Computed values

Crystal, Space group, System, measured, Theory, Remark, Result
monoclinic Pu3Cs2O6, C2/m, -, -, r2SCAN+U, -, per-atom electron population of the occupied Cs(5p) states 5.9; mean energy of the filled cesium 5p states measured from the valence band edge -10.08 eV; per-atom electron population of the occupied Pu(6d) states 1.3; mean energy of the filled plutonium 6d states measured from the valence band edge -4.40 eV; per-atom electron population of the occupied Pu(5f) states 5.1; mean energy of the filled plutonium 5f states measured from the valence band edge -1.29 eV
Mg2Rh5GeB2, P4/mbm, "(110) surface, ending in half a plane of Ge over MgRh2", -, r2SCAN meta-GGA, -, work function Φ 4.54 eV
wurtzite cadmium(II) selenide, P6_3mc, -0.75% uniaxial strain along [11-20], unstrained CdSe (P63mc): band gap 1.74 eV (300 K), HSE06 hybrid DFT, -, calculated bandgap energy 1.55 eV
tetragonal aluminium phosphide, P4_2/mnm, -1.5% biaxial strain in the (100) plane, "unstrained AlP (F-43m): electronic permittivity 7.56, refractive index 3.027", DFT-LDA, -, wavenumber of the lowest-lying optical phonon at the Brillouin zone centre (negative if imaginary) 45.18 1/cm; average high-frequency dielectric constant 8.179; mean long-wavelength refractive index 2.860
delta-MoN, P63mc, -, "bulk modulus 335 GPa (hexagonal delta, powder, synchrotron XRD in diamond-anvil cell)", DFT (PBEsol), -, bulk modulus 366 GPa
tetragonal V3Mg4NaO12, I-42d, -, -, r2SCAN meta-GGA, signs depend on the cell's orientation, electro-optic tensor element r41 0.40 pm/V; electro-optic tensor element r63 0.39 pm/V
ScHfN2, P63/mmc, -, -, r2SCAN meta-GGA, -, unscreened intraband plasma energy 4.97 eV; minimum unscreened ħω_p over polarizations 4.20 eV; lowest plasmon energy 2.33 eV; onset of interband transitions 1.32 eV; width Δ(ħω) of the transparency band above the plasmon 0.00 eV; plasmonic quality factor −ε1/ε2 at 633 nm 0.25
In4PAs3, C2/m, -, -, r2SCAN+SOC, -, mean atomic volume 22.4 Å3/atom
CaTiSiO5, C2/c, "(110) surface, ending in O over CaSiO", -, r2SCAN meta-GGA, -, calculated surface electronic gap 2.62 eV
VTa4NbC6, P3m1, -, -, DFT-LDA, -, density of states within about 0.4 eV of the Fermi energy 0.368 states/eV per atom
rhombohedral OsKCl6, R-3, -, -, r2SCAN+rVV10, -, mh (∥ ab) 2.0 mₑ; hole effective mass along c 3.7 mₑ
2-manganese tetraphosphide, P-1, "O_P defect, site 2i at 0.3 0.65 0.42", -, r2SCAN with HSE06 band edges, further charges may be stable, acceptor level (-/0) above Ev 1.08 eV; acceptor level (-/0) below Ec 0.45 eV; transition level (3-/-) above Ev 1.26 eV; transition level (3-/-) below Ec 0.28 eV
monoclinic Sn2Ni2Sb, P2_1/m, -, -, r2SCAN meta-GGA, -, spectral width of the indefinite-permittivity range 0.00 eV; ⟨ε2^inter⟩ (800–2500 nm) 47
hexagonal AuCaP, P6_3/mmc, conduction-band electrons, -, r2SCAN with spin–orbit coupling, "The undoped crystal's own electrons and holes change the coefficient by 10 μV/K or more up to 10²⁰ per cm³ at 300 K, up to 10²¹ at 600 K and up to 10²¹ at 900 K, and the second set's often at heavier doping and lower temperature too. Those values hang on the overlap, and on giving electrons and holes the same relaxation time. r2SCAN can close a real gap", Seebeck coefficient at 900 K and a carrier concentration of 1e+18 cm⁻³ -35 μV K⁻¹; Seebeck coefficient at 900 K and a carrier concentration of 1e+19 cm⁻³ -37 μV K⁻¹; Seebeck coefficient at 900 K and a carrier concentration of 1e+20 cm⁻³ -55 μV K⁻¹; Seebeck coefficient at 900 K and a carrier concentration of 1e+21 cm⁻³ -114 μV K⁻¹
orthorhombic Sn5Ni6Ca3, Immm, -, -, r2SCAN meta-GGA, -, shear modulus 39.2 GPa; tensile modulus 101 GPa; transverse contraction ratio 0.29; density ρ 6.77 g cm⁻³; B 77.8 GPa; Ranganathan–Ostoja-Starzewski anisotropy index 0.62
monoclinic In2C3, C2/m, -, -, r2SCAN+SOC, doubtful: it includes the strain energy of another functional's geometry, formation energy per atom 0.72 eV per atom